DFT results

1. Ag$_{2}$F$_{7}$GaNi weberite: r2SCAN+U effective mass of electrons 0.52 mₑ
2. BaO$_{3}$Sn$_{2}$(010) (C2/c), 2 Sn termination above 2 O: r²SCAN specific surface energy 0.8 J/m²
3. I$_{3}$InMn (C2/m): rev-vdW-DF2 max. atomic spin moment m$_{s}$ 4.248 Bohr magnetons
4. Co5RhO8 (R-3m), at 600 K: r2SCAN+U κ$_{lat}$ (a axis) 23 W/m·K, b-direction phonon thermal conductivity k$_{ph}$ 23 W/m·K, κ$_{L}$ along c 27 W/m·K
5. Ca$_{2}$MnO$_{4}$(110) (I4/mmm), a half-occupied layer of O termination above Ca$_{2}$MnO$_{2}$, from the bulk band edges: r2SCAN+U surface EA 4.9 eV
6. Br$_{5}$Na$_{3}$Tl$_{2}$ (C2/m), neutral Br vacancy defect (v$_{\mathrm{Br}}$) (6-fold site), periodic cell with 30 atoms: r²SCAN computed largest spacing between adjacent energy levels near the Fermi level 2.486 eV, computed occupied-unoccupied gap 0.336 eV
7. InSe$_{3}$Y (R3m): HISS computed bandgap energy 1.9 eV
8. LaMoO$_{3}$ (Pnma), temperature: 300: r2SCAN+U (remark: without scattering by spins) r2SCAN+U Boltzmann-transport lattice thermal conductivity κ$_{l}$ along the highest-κ direction at room temperature 5.42 W/m·K, κ$_{l}$,avg (300 K, isotopically pure, BTE, r²SCAN+U) 5.30 W/m·K, κ$_{L}$ along a at room temperature (BTE, r2SCAN+U) 5.30 W/m·K, r2SCAN+U phonon thermal conductivity in the b direction at room temperature from the Boltzmann transport equation 5.04 W/m·K, phonon thermal conductivity in the c direction at room temperature from the BTE with r2SCAN+U force constants 5.42 W/m·K
9. B$_{6}$LaMo$_{2}$ (Immm): r²SCAN bare conduction-electron plasma energy E$_{p}$ 4.58 eV, lowest unscreened intraband plasma energy over electric-field directions 4.22 eV, lowest plasmon energy 20.65 eV, Q$_{LSP}$ (−ε′/ε″) at 633 nm 0.26, solar absorptance α$_{s}$ (opaque) 42 %, T$_{vis}$ of a 10 nm film 30 %
10. Ag$_{2}$Mg$_{9}$Y$_{3}$ (Immm): r²SCAN number of electrons per f.u. not assigned to any atom 0.73
11. AlNi$_{2}$SbZr$_{2}$ (I$\bar{4}$2d): r²SCAN effective mass of electrons 0.70 mₑ
12. glassy Al$_{2}$O$_{3}$-doped ZrO$_{2}$ (13 mol% Al$_{2}$O$_{3}$): r2SCAN+rVV10 (remark: a learned potential made the glass) mass density (ρ) 5.058 g/cm³, modulus of elasticity in tension 150.385 GPa, mean coordination of the cations 6.072, avg. bond length 2.078 angstrom, formation energy per atom -3.565 eV per atom
13. WC-type NV: r²SCAN plasma energy ħω_p 1.6 eV, Fermi velocity v$_{F}$ (rms) 0.30 ×10⁶ m/s, density of states at the Fermi level for both spins 0.09 per eV per atom, electron-phonon interaction constant λ$_{el}$-ph 0.05, transport electron-phonon coupling constant 0.07, phonon energy ħω where cumulative λ$_{tr}$(ω) reaches λ$_{tr}$/2 64 meV; vs observed: NV (Fm-3m): plasma energy 8.04 eV (film, 295 K, Drude-Lorentz fit to published optical spectra), electron–phonon coupling constant 0.54 (by McMillan's formula, Coulomb parameter 0.11)
14. CaGe$_{2}$PtRh (I$\bar{4}$m2): r²SCAN imaginary dielectric function ε$_{2}$ (interband only) at 0.5 eV 42, imaginary dielectric function ε$_{2}$ (interband only) at 0.75 eV 45, imaginary dielectric function ε$_{2}$ (interband only) at 1 eV 28, imaginary dielectric function ε$_{2}$ (interband only) at 1.25 eV 20, imaginary dielectric function ε$_{2}$ (interband only) at 1.5 eV 17, imaginary dielectric function ε$_{2}$ (interband only) at 2 eV 15
15. Br$_{2}$Pb (Pnma), same cell size and shape as PbCl$_{2}$: TASK computed minimum direct band gap 4.456 eV
16. Fm-3m ZrC(100) on Pm-3m Sr3BiN(100): r2SCAN+rVV10 with HSE06 band edges (remark: this method failed a lab check: a barrier's change between two metals on one substrate) n-type barrier height 0.61 eV